Calculated properties

scheelite-type PbWO4 (I41/a); r2SCAN meta-GGA; bulk modulus K: 75 GPa; vs observed: bulk modulus 64 GPa (single crystal, high-pressure single-crystal X-ray diffraction)
Bi1 Cu2 F8 K1 (I422); r2SCAN meta-GGA; bulk modulus K: 64 GPa
Hf1 N4 Nb1 Zr2 (Pmmm); GGA-PBEsol; bulk modulus K: 287 GPa
C7H5P (Pc); rVV10; bulk modulus K: 9 GPa
Lu5Si3 (P63/mcm); r2SCAN meta-GGA; bulk modulus K: 85 GPa
La3Mg3Pt2Au (P-62m); r2SCAN meta-GGA; bulk modulus K: 72 GPa
ordered LiGaSe1.5S0.5 (C2); PET-MAD-S 1.6+D3(BJ) (machine-learned potential); bulk modulus K: 42 GPa
CuAu-I ordered In0.5Ga0.5As (P-4m2); r²SCAN+rVV10; bulk modulus K: 66 GPa